First-principles data

At the TM level, the point defect Al_B in B1 Ba1 Ir2 P1 (space group I4mm) (1 out of 5) shows a density of states within about 0.4 eV of the Fermi level of 0.285 states/eV per atom.

According to r2SCAN, the point defect Cu_Te^{×} (next to 2 Co and 2 Cu) in Co3 Cu3 Te8 (space group R-3m) (simulation box of 28 atoms) has a density of states within about 0.4 eV of the Fermi level of 0.424 states/eV per atom.

According to LAK, the point defect Al_Sn in Mo1 Nb1 Sn4 (space group I4/mcm) (Al doping level: 12.5%) has a density of states within about 0.4 eV of the Fermi level of 0.587 states/eV per atom.

According to HSE12, Fe6 Ge6 U1 (space group P6/mmm) (remark: doubtful: the result may owe much to the strain of another method's geometry) has a density of states within about 0.4 eV of the Fermi level of 0.198 states/eV per atom and a spin polarisation near the Fermi level of -14.10 %.

At the PBEsol level, the point defect P_Se in Np3 Se4 (space group I-43d) (P doping level: 6.25%) shows a density of states within about 0.4 eV of the Fermi level of 2.540 states/eV per atom, a spin polarisation near the Fermi level of 95.98 %, a net spin moment of the cell of 50.96 μB and a largest spin moment on one atom of 3.734 μB.

According to PBEsol, La1 O1 Te1 (space group Cmce) (+1% biaxial strain parallel to (001)) has a density of states within about 0.4 eV of the Fermi level of 0.228 states/eV per atom, an energy relative to the unstrained cell of 1.707 meV/atom and a mean in-plane stress, positive in tension of 1.250 GPa.

According to PBEsol, the point defect As_Sb in Ir1 Sb2 Zr6 (space group P-62m) (As doping level: 8.33%) has a density of states within about 0.4 eV of the Fermi level of 0.810 states/eV per atom.

According to optB86b-vdW, Cu2 Se3 Si1 (space group Cm) (Cm ordering, 50% unlike pairs) has a density of states within about 0.4 eV of the Fermi level of 0.313 states/eV per atom and an energy relative to the Imm2 order of 81.94 meV/atom.

According to r2SCAN+SOC, a neutral Ge-on-Sc antisite in ScGe3 (space group Cmcm) (32-atom cell) has a density of states within about 0.4 eV of the Fermi level of 0.344 states/eV per atom.

According to r2SCAN, Fe1 Nb4 Ta3 (space group P4/mmm) (spins antiparallel between neighbouring (100) planes) has a density of states within about 0.4 eV of the Fermi level of 1.090 states/eV per atom and a largest spin moment on one atom of 1.827 μB.

At the LDA level, Ba1 Ca2 Si6 (space group R-3) shows a density of states within about 0.4 eV of the Fermi level of 0.228 states/eV per atom and an energy of mixing from BaSi2 and CaSi2 in the P-3m1 structure of 19.96 meV/atom.

According to PBEsol, Mn3 Pt1 (space group Pm-3m) has a density of states within about 0.4 eV of the Fermi level of 1.331 states/eV per atom, a spin polarisation near the Fermi level of 9.84 % and a largest spin moment on one atom of 0.538 μB. Experimentally, Mn3 Pt1 (Pm-3m) has an ordered moment of 3 μB (for Mn, give or take 0.3, at 77 K, by neutron diffraction, on a powder).

At the r2SCAN+D3(BJ)-ATM level, In substituting for Si in Ca2Pt6Si3 (space group P31m) (1 in 9) shows a density of states within about 0.4 eV of the Fermi level of 0.359 states/eV per atom.

At the PBEsol level, Ga2 Hf1 Pt1 (space group Cmcm) shows a density of states within about 0.4 eV of the Fermi level of 0.366 states/eV per atom, a shear modulus (Hill average) of 60.72 GPa, a Young's modulus (Hill average) of 161.9 GPa, a highest zone-centre vibration of the computed cell of 251.2 cm⁻¹, a Poisson's ratio (Hill average) of 0.333 and a longitudinal speed of sound in a polycrystal of 4.316 km/s.

According to OFR2, the point defect In_Ta (3-fold site) in Ta3AlC2 MAX phase (1 out of 24) has a density of states within about 0.4 eV of the Fermi level of 0.256 states/eV per atom.

According to r2SCAN+rVV10, Al1 Co3 Nb1 Ni3 (space group Amm2) has a density of states within about 0.4 eV of the Fermi level of 0.700 states/eV per atom, a spin polarisation near the Fermi level of -44.23 % and a largest spin moment on one atom of 1.422 μB.

According to r2SCAN+rVV10, the point defect V_Al^{×} (site 1 of 3) in Ag3 Al6 Zn1 (space group P-3m1) (simulation box of 40 atoms) has a density of states within about 0.4 eV of the Fermi level of 0.328 states/eV per atom.

According to LDA (VWN), Bi1 In1 O2 Y6 (space group Fm-3m) has a density of states within about 0.4 eV of the Fermi level of 0.860 states/eV per atom.

According to PBEsol, the point defect Au_Pt (6-fold site) in AuBe5-type UPt5 (Au doping level: 5%) has a density of states within about 0.4 eV of the Fermi level of 1.415 states/eV per atom, a spin polarisation near the Fermi level of 52.36 %, a net spin moment of the cell of 2.807 μB and a largest spin moment on one atom of 0.907 μB.

According to HSE06, a vanadium dopant on a Ti site in Ca1 O4 Ti2 (space group Cmcm) (1 out of 12) (remark: doubtful: the cells may be in different spin or electronic states, so their differences needn't come from the stated change) has a density of states within about 0.4 eV of the Fermi level of 0.011 states/eV per atom.

At the r2SCAN+SOC level, Zn substituting for Ni (12-fold site) in LaZrNi8B2 (space group P6/mmm) (1 in 24) shows a density of states within about 0.4 eV of the Fermi level of 0.599 states/eV per atom.

According to HSE03, the point defect O_N (next to 4 Hf, 1 Mo and 1 Ti) in Hf2 Mo1 N2 Ti1 (space group Amm2) (1 out of 8) has a density of states within about 0.4 eV of the Fermi level of 0.419 states/eV per atom.

According to HSE06, the point defect Si_Ga in Ga1 Rh9 W2 (space group P4/mmm) (1 out of 4) has a density of states within about 0.4 eV of the Fermi level of 0.392 states/eV per atom.

According to PBEsol, Zn substituting for Cu in AgCuIn4 (space group Fmmm) (1 in 4) (remark: doubtful: the average over energy may be far from the value at the Fermi level itself, and can even change the other way) has a density of states within about 0.4 eV of the Fermi level of 0.346 states/eV per atom.

At the HSE06 level, Au substituting for Pd (site 1 of 4) in CoPdNi (space group P3m1) (25% Au) shows a density of states within about 0.4 eV of the Fermi level of 0.339 states/eV per atom, a spin polarisation near the Fermi level of -30.61 % and a largest spin moment on one atom of 2.321 μB.

According to r2SCAN, the point defect V_W^{×} (3-fold site) in C3 Nb1 Ta1 W2 (space group R3m) (simulation box of 28 atoms) has a density of states within about 0.4 eV of the Fermi level of 0.373 states/eV per atom.

At the PBEsol level, the point defect Ni_Cu^{×} in Al2 Cu1 Ni2 (space group R3m) (simulation box of 35 atoms) shows a density of states within about 0.4 eV of the Fermi level of 0.575 states/eV per atom.

According to HSEsol, the point defect V_Ca^{×} in Ba3 Ca1 Mg2 (space group P4/mmm) (simulation box of 24 atoms) has a density of states within about 0.4 eV of the Fermi level of 0.967 states/eV per atom.

At the MS-B86bl level, Ge4 Nb3 Ti1 Zr4 (space group I-42m) shows a density of states within about 0.4 eV of the Fermi level of 0.549 states/eV per atom.

At the HSE06 level, Fe1 Mn1 Si4 (space group P4/mmm) shows a density of states within about 0.4 eV of the Fermi level of 0.172 states/eV per atom, a spin polarisation near the Fermi level of 27.29 % and a largest spin moment on one atom of 1.046 μB.

At the LDA level, Al7 Cr1 (space group Fm-3m) shows a density of states within about 0.4 eV of the Fermi level of 0.526 states/eV per atom, a spin polarisation near the Fermi level of -4.64 % and a largest spin moment on one atom of 2.537 μB.

According to PBEsol, MnPt (space group Pmma) has a density of states within about 0.4 eV of the Fermi level of 0.659 states/eV per atom, a highest zone-centre vibration of the computed cell of 245.8 cm⁻¹ and a largest spin moment on one atom of 3.688 μB. In experiments on MnPt (P4/mmm), the ordered moment is 4.3 μB (for Mn, at room temperature).